hybrid DFT (HSE06) gives Ba2Mo3O10 [C2/m] a calculated smallest direct band-gap energy E$_g$,dir of 1.33 eV.

MACE-MPA-0 (machine-learned potential) predicts that Cd2Zn3O5 [R3m] has a heat of formation of -1.4 eV atom⁻¹.

DFT (r2SCAN) predicts that Co1 Cr1 V2 [P4/mmm] has a magnetic moment of 0.3 Bohr magnetons per atom.

DFT (r2SCAN) gives Ba1 Ga2 Ge2 [P-3m1] a ratio of absorption cross-section to particle volume for a small sphere suspended in water at wavelengths of 400 to 700 nm of 8.9 μm²/μm³ and a ratio of absorption cross-section to particle volume for a small sphere suspended in water at wavelengths of 700 to 1350 nm of 4.0 μm²/μm³.

DFT (r2SCAN) predicts that KGaPH [P3m1] has a distance to the convex hull of 0.0 meV atom⁻¹, a cohesive energy E$_c$ of 2.85 eV atom⁻¹ and a mass density of 2.94 g cm⁻³.

DFT (r2SCAN) gives Ga6 Ir7 Zr4 [Im-3m] a Zr 4d projected DOS at the Fermi level (states/eV per Zr atom) of 0.83, an Ir 5d projected DOS at the Fermi level (states/eV per Ir atom) of 0.99, a Ga 4s projected DOS at the Fermi level (states/eV per Ga atom) of 0.013 and a Ga 4p projected DOS at the Fermi level (states/eV per Ga atom) of 0.36.

DFT (r2SCAN) predicts that Cu6 Ga1 Zn1 [P-6m2] has a ħω_p of 7.8 eV, an rms electron speed at E$_F$ of 1.01 ×10⁶ m/s, a N(E$_F$) for both spins of 0.27 per eV per atom, an EPC constant λ of 0.24, a λ$_{tr}$ of 0.24 and a λ$_{tr}$-weighted median phonon energy of 16 meV.

DFT (r2SCAN) predicts that Mg1 O6 V2 [C2/m] has a Fröhlich coupling constant α for electrons of 4.51, a binding energy of the electron polaron of 355 meV, a Fröhlich α (holes) of 4.88, a h⁺ polaron binding energy of 389 meV and an effective LO phonon energy ħω_LO of 75 meV.

DFT (r2SCAN) gives Li1 Mg1 O4 V1 [Cmcm] a distance to the convex hull of 0.0 meV atom⁻¹, a cohesive energy E$_c$ of 5.50 eV atom⁻¹ and a mass density of 3.24 g cm⁻³.

DFT (r2SCAN) predicts that SrGa2Si2O8 [C2/c] has an average QTAIM charge of Sr of 1.71 e, an average QTAIM charge of Ga of 2.01 e, an average QTAIM charge of Si of 3.32 e and an average QTAIM charge of O of -1.55 e.

DFT (r2SCAN) predicts that Br1 Cl3 Cs1 Fr3 [Amm2] has a V/N of 46 Å³ per atom.

DFT-LDA predicts that F6 Mg1 Ti1 [Fm-3m] has a calculated smallest valence-to-conduction band gap at the same k-point of 4.557 eV.

r2SCAN+U gives BaLa2Mn3O9 [P-3c1] a mean Bader basin volume V$_{Bader}$ of Ba of 19.8 Å³, a mean Bader basin volume V$_{Bader}$ of La of 17.5 Å³, a mean Bader basin volume V$_{Bader}$ of Mn of 7.1 Å³ and a mean Bader basin volume V$_{Bader}$ of O of 11.5 Å³.

DFT (r2SCAN) gives Ga1 S1 [R3m] (remark: signs depend on the cell's orientation) a nonlinear optical coefficient d$_{22}$ of 19.5 pm/V, a nonlinear optical coefficient d$_{33}$ of -1.62 pm/V and a nonlinear optical coefficient d$_{31}$ of -0.77 pm/V.

DFT (r2SCAN) predicts that Ga3 Ni8 Ti1 [Immm] has a compression modulus of 195 GPa.

r2SCAN+rVV10 with HSE06 band edges predicts that S on Se's site in Ag2CdSnSeS3 [Cm] (in the growth that favours it most) has a midgap formation energy of 0.04 eV.

DFT (r2SCAN) predicts that T′-Pr$_2$CuO$_4$ has a splitting between the top valence band and the next same-spin band of 0.25 eV.

DFT (r2SCAN) predicts that Ga2 O12 Ru1 Sr6 [C2/m] has a heat of formation of -2.5 eV atom⁻¹.

DFT (r2SCAN) gives Ca1 Pt4 Sb3 Sr2 [P-4m2] a ratio of absorption cross-section to particle volume for a small sphere suspended in water at wavelengths of 400 to 700 nm of 20 μm²/μm³ and a ratio of absorption cross-section to particle volume for a small sphere suspended in water at wavelengths of 700 to 1350 nm of 8.1 μm²/μm³.

r2SCAN+rVV10 shifted to the HSE06 gap predicts that S4 Ta1 Tl1 [C2/c] has a calculated E$_{onset}$ − E$_g$ of 0.00 eV, a threshold energy for direct absorption of 10 per micrometer of 2.26 eV, an α$_{dir}$(589 nm) of 8.2 per μm and a maximum theoretical PV efficiency for a 0.5-micrometer-thick absorber (direct absorption only) of 29.1 %.

r2SCAN+rVV10 gives Ga2 S3 [C2/m] a slope of E$_g$ versus pressure of 9.0 meV/GPa, a calculated volumetric deformation potential of the energy gap of -0.25 eV, a calculated volume deformation potential of the minimum direct band gap of -0.57 eV and a bulk modulus of elasticity of 27.9 GPa. In the lab, Ga2 S3 (Cc) shows a bulk modulus of 47 GPa (powder, high-pressure X-ray diffraction).

r2SCAN+rVV10 predicts that triclinic CaGe$_2$O$_5$(100)/trigonal CaMg$_2$N$_2$(10-11) has a work of interfacial separation of 1.93 J/m², a smallest cross-interface atomic separation of 1.82 Å and an interface dipole potential step ΔV of 3.14 eV.

r2SCAN+U gives NaLi3Ni4F12 [Im-3] a magnetic moment of 0.0 Bohr magnetons per atom.

r2SCAN shifted to the HSE06 gap gives CsGaSn2F8 [P-1] a refractive index at 589 nm in a direction 41° from the a axis of 1.61, a refractive index n at 48° from [010] (λ = 589 nm) of 1.66 and a refractive index approximately perpendicular to (001) at a wavelength of 589 nm of 1.88.

DFT (r2SCAN) predicts that S11 Sr3 V5 [C2/c] has a distance to the convex hull of 34 meV atom⁻¹, a cohesive energy E$_c$ of 4.79 eV atom⁻¹ and a mass density of 3.74 g cm⁻³.

DFT (r2SCAN) predicts that Rh2MoIn [P4/mmm] has a L* of 82, an a* value of 1, a colour coordinate b* of 6 and a C* (CIELAB color) of 6.

r2SCAN+rVV10 predicts that amorphous Zr$_{17.2}$Hf$_{10.3}$La$_{6.9}$O$_{65.5}$ (remark: a learned potential made the glass) has a minimum thermal conductivity at room temperature (Cahill-Pohl model) of 0.90 W/(m·K), a high-temperature amorphous limit of thermal conductivity (Cahill–Pohl) of 1.0 W/(m·K), a longitudinal acoustic velocity of 5.10 km/s and a shear wave velocity of 2.50 km/s.

DFT (r2SCAN) gives the Mössbauer signal from 119Sn nuclei in Mg1 Sc1 Sn1 Zn1 [Pmmm] a Sn isomer shift relative to CaSnO$_3$ or SnO$_2$ of 1.84 mm/s, a quadrupole splitting ΔE$_Q$ of Sn of -1.44 mm/s, an electric field gradient V$_{zz}$ at Sn of 16.4 ×10²¹ V/m² and a (V$_{xx}$ − V$_{yy}$)/V$_{zz}$ at the Sn site of 0.59.

r2SCAN+U gives NiAl2TeO6 [C2/c] an elastic stiffness constant C$_{46}$ of 4.9 GPa.

DD-RSH-CAM gives substitutional lithium on the calcium site (Li$_{\mathrm{Ca}}$) in monoclinic CaGe$_2$O$_5$ (remark: further charges may be stable) a (0/-) CTL above the VBM of 2.48 eV and a (0/-) CTL below the CBM of 3.88 eV.

r2SCAN+rVV10 predicts that Cs2 Cu1 P1 [Cmcm] has an elastic stiffness constant C$_{44}$ of 19.7 GPa, an elastic stiffness constant C$_{55}$ of 5.6 GPa and an elastic stiffness constant C$_{66}$ of 1.0 GPa.

DFT (r2SCAN) predicts that 10H-SiC [P3m1] has a nonpolar reference energy per atom above the polar state of 471 meV atom⁻¹.